Computed values

crystal	symmetry	system	theory	remark	result	lab value
monoclinic zirconium oxide	P21/c, monoclinic	C(O)	PBE0	the host may rearrange around C_O(+4)	metastable (+5/+4) charge transition level above the VBM 2.28 eV	-
Ca2Pd3ZnAs4	P-4m2	-	r2SCAN	-	spectral position of the reflectivity minimum 480 nm; reflectance at the dip minimum 32 %	-
dicesium trisulfide (Cs2S3)	Cmc21, orthorhombic	-	r2SCAN+rVV10	-	effective hole mass along the crystallographic c axis 4.1 m_e; hole effective mass along a 6.9 m_e; hole effective mass along the b axis 14 m_e	-
Cr2TiSe4	Cm, monoclinic	-	r2SCAN	-	m(Ti) 0.82 μB	-
2H-tungsten(IV) selenide	P63/mmc, hexagonal	B(Se)	HSE06	-	ZPL energy for electron capture by the 0 charge state 1.27 eV; reorganisation energy λ for electron capture by a centre of charge 0 0.09 eV; mean phonon energy ħω for electron capture at q = 0 49 meV; S (Huang–Rhys, lower bound) for e⁻ capture at q = 0 1.9; classical electron capture barrier for charge state 0 3.73 eV; free-to-bound emission peak (radiative electron capture, initial q = 0) 1.18 eV	-
AuTe2Cl	Cmcm, orthorhombic	electrons	HSE06 + spin-orbit coupling	-	thermoelectric power (TEP) at 900 K with doping of 1e+18 per cubic centimetre 2 μV K⁻¹; thermoelectric power (TEP) at 900 K with doping of 1e+19 per cubic centimetre -1 μV K⁻¹; thermoelectric power (TEP) at 900 K with doping of 1e+20 per cubic centimetre -27 μV K⁻¹; thermoelectric power (TEP) at 900 K with doping of 1e+21 per cubic centimetre -109 μV K⁻¹	-
Sn3Se	Pmm2	-	r2SCAN+rVV10	-	density ρ 6.61 g/cm3	-
Nb2AuC	R3m, rhombohedral	(11-20) surface plane, 7.8-Å-thick slab	PBEsol	-	E_surf 2.54 J m⁻²	-
non-crystalline In0.75Sn0.25Ox	-	-	r2SCAN	a learned potential made the glass	static k value 16.3	-
Sr2MnO2F2	I4/mmm, tetragonal	-	BLYP+SOC	not the ground state	electronic density of states near the Fermi level (within about 0.2 eV) 0.291 states/eV per atom; largest local magnetic moment (spin contribution) 2.886 μB; maximum magnitude of the site-projected orbital moment 0.036 μB	-
lutetium vanadate (LuVO4)	Cmcm, orthorhombic	-	r2SCAN	-	cell volume per atom 14.3 Å³ per atom	LuVO4 (I41/amd): volume = 12.80 Å³/atom (298 K, diffraction)
barium nickel tetrafluoride (BaNiF4)	Cmc21, orthorhombic	-	r2SCAN+U	-	linear pressure coefficient of E_g -16.0 meV/GPa; computed bandgap volume deformation potential α_V 0.94 eV; computed direct-gap volume deformation potential a_V 0.94 eV; logarithmic volume derivative of the magnetic moment 0.03; incompressibility K 58.8 GPa	-
corundum (aluminium oxide)	-	V(O)–H(i)	PBE0	the atom fills the vacancy	binding energy of the complex (energy released on pairing) for (V(O)–H(i))⁺¹ formed from V(O)⁰ + H(i)⁺¹ 3.42 eV	-
Nb2Se2S	P21/m, monoclinic	-	r2SCAN	-	modulus of elasticity in shear 42 GPa; E-modulus 105 GPa	-
Y12Co6Si	Im-3, cubic	(100) surface plane	r2SCAN	-	E_vac − E_F 3.03 eV	-
Bi2MnTiO6	Pm, monoclinic	-	r2SCAN+U shifted to the HSE06 gap	-	n_∞ 2.24; high-frequency dielectric constant 5.02; index of refraction n for 589 nm light 2.33; long-wavelength birefringence 0.091; birefringence (λ = 589 nm) 0.107; direct absorption onset at α = 1 μm⁻¹ 3.29 eV	-
Ca2Zn2Ge3	Cmcm	-	r2SCAN	-	Fermi-level density of states 0.23 per eV per atom	-
InSn2Br5	I4/mcm, tetragonal	V(Br)⁰, Br-rich chemical potential, lattice site 4c, frac. coords. [0, 0, 0]	r2SCAN+rVV10	-	unrelaxed E_form 3.17 eV; net magnetic moment change Δμ 1 μB	-
BaAuSb	I41md, tetragonal	-	r2SCAN+rVV10	-	plasma frequency ω_p 0.59 eV; r.m.s. Fermi speed 3.84 ×10⁵ m/s; resistivity–mean free path product (ρλ) 661 ×10⁻¹⁶ Ω m²; min. plasma freq. 0.52 eV; largest principal value of ω_p 0.72 eV; resistivity scaling figure of merit ρλ for the best axis 560 ×10⁻¹⁶ Ω m²	-
TlCrSn2Cl8	P-1, triclinic	-	r2SCAN + spin-orbit coupling	-	MAE density 0.017 MJ/m³; anisotropy energy E_ani 0.034 meV per magnetic atom; magnetic polarization J (spin only) 0.11 T	-
BaCu2Se2	I4/mmm, tetragonal	holes	HSE06 + spin-orbit coupling	-	thermoelectric power (TEP) at 300 K with doping of 1e+18 per cubic centimetre 426 μV K⁻¹; thermoelectric power (TEP) at 300 K with doping of 1e+19 per cubic centimetre 238 μV K⁻¹; thermoelectric power (TEP) at 300 K with doping of 1e+20 per cubic centimetre 104 μV K⁻¹; thermoelectric power (TEP) at 300 K with doping of 1e+21 per cubic centimetre 65 μV K⁻¹	-
half-Heusler LiInGe	-	-	r2SCAN + spin-orbit coupling	The undoped crystal's own electrons and holes change the coefficient by 10 μV/K or more up to 10¹⁸ per cm³ at 300 K, up to 10¹⁹ at 600 K and up to 10²⁰ at 900 K, and the second set's often at heavier doping and lower temperature too. Those values, of which some even have their sign reversed, hang on the gap, and on giving electrons and holes the same relaxation time. r2SCAN can close a real gap	σ/τ at zero doping and T = 300 K 0.35 ×10¹⁸ per Ω m s; σ/τ at zero doping and T = 600 K 1.4 ×10¹⁸ per Ω m s; σ/τ at zero doping and T = 900 K 4.6 ×10¹⁸ per Ω m s	-
Ho5PdSb2	Pnma, orthorhombic	-	r2SCAN+rVV10	-	cell volume per atom 26.1 Å³ per atom	-
ScMgPd4In2	R-3m, rhombohedral	-	r2SCAN	-	bulk modulus K 126 GPa	-